DFT results

HSE predicts that CePS (space group Pnma) has a calculated electronic band gap of 0.76 eV.

r²SCAN predicts that Cu4P3Se4 (space group P-1) has an electron density-of-states effective mass of 1.1 m₀, a CB effective density of states at room temperature of 3e+19 cm⁻³, a gap to the next-higher conduction band of 0.27 eV, an effective mass of holes of 1.2 m₀, a hole DOS effective mass of 2.4 m₀ and a NV (300 K) of 9.3e+19 cm⁻³.

r²SCAN with HSE06 band edges predicts that TaC on In2AsP (110) (remark: this method failed a lab check: a barrier's change between two contacts on one III–V crystal; this method failed a lab check: a barrier's change between two nitrides or other such compounds on Si or Ge) has an n-type SBH of -0.22 eV and a p-type SBH of 0.98 eV.

r²SCAN+rVV10 gives the thallium lead iodide TlPbI3 (space group Cmcm) a lattice constant a of 4.617 Å, a cell parameter along the b axis of 14.915 Å and a unit cell dimension c of 11.796 Å. In experiments on TlPbI3 (Cmcm), a = 4.622, b = 14.871, c = 11.814 Å (295 K, powder X-ray diffraction, on the paper's own axes).

HSE gives Cd replacing Ag in SrAg2SiS4 (space group I222) a transition level ε(+1/0) measured from the VBM of 1.15 eV, a donor ionization energy (+1/0) of 0.56 eV, an acceptor ionization energy (0/-1) of 1.17 eV and a transition level ε(0/-1) measured down from the CBM of 0.53 eV.

r²SCAN gives a (01-12) slab of lanthanum manganese carbide La11Mn3C18 (space group R-3) (outermost layer LaC (out of La2C3), subsurface LaC, C, LaC2 (out of La2C3) and C) a surface formation energy of 1.43 J/m².

r²SCAN predicts that the La-Ni-Zn compound La2Ni2Zn (space group Cmmm) (remark: metallic, and in good metals electrons carry most of the heat) has a ratio of bulk to shear moduli (K/G) of 3.31, a longitudinal speed of sound of 3.50 km/s, a transverse sound velocity of 1.62 km/s, a mean sound velocity vm of 1.83 km/s, a T_Debye of 196 K and a theoretical minimum κL of 0.49 W/(m·K).

r²SCAN+U predicts that Na9U3Si4O20F2 (space group P2/m) has a saturation magnetization of 0.023 T.

r²SCAN predicts that MnFe3Co (space group Cmmm) has a net magnetization of 2.69 μB/atom.

DD-RSH-CAM gives Fe replacing As in sinnerite (Cu6As4S9) (position 1a, x/a = 0.87, y/b = 0.29, z/c = 0.37) a transition level ε(-1/-2) measured from the VBM of 1.12 eV and a transition level ε(-1/-2) measured down from the CBM of 0.15 eV.

HSE gives chalcopyrite CdGeAs2 (uniaxially strained by -1.5% along [110]) a calculated lowest direct bandgap of 0.530 eV, a strain energy of 1.573 meV/atom and a uniaxial normal stress (compression negative) of -1.324 GPa. Measurements on unstrained CdGeAs2 (I-42d) find a band gap of 0.53 eV (0 K).

r²SCAN+rVV10 predicts that the strontium magnesium antimonide SrMg5Sb4 (space group P-3m1) has an average Bader volume of Sr of 20.7 Å3, an average Bader volume of Mg of 7.6 Å3 and an average Bader volume of Sb of 55.2 Å3.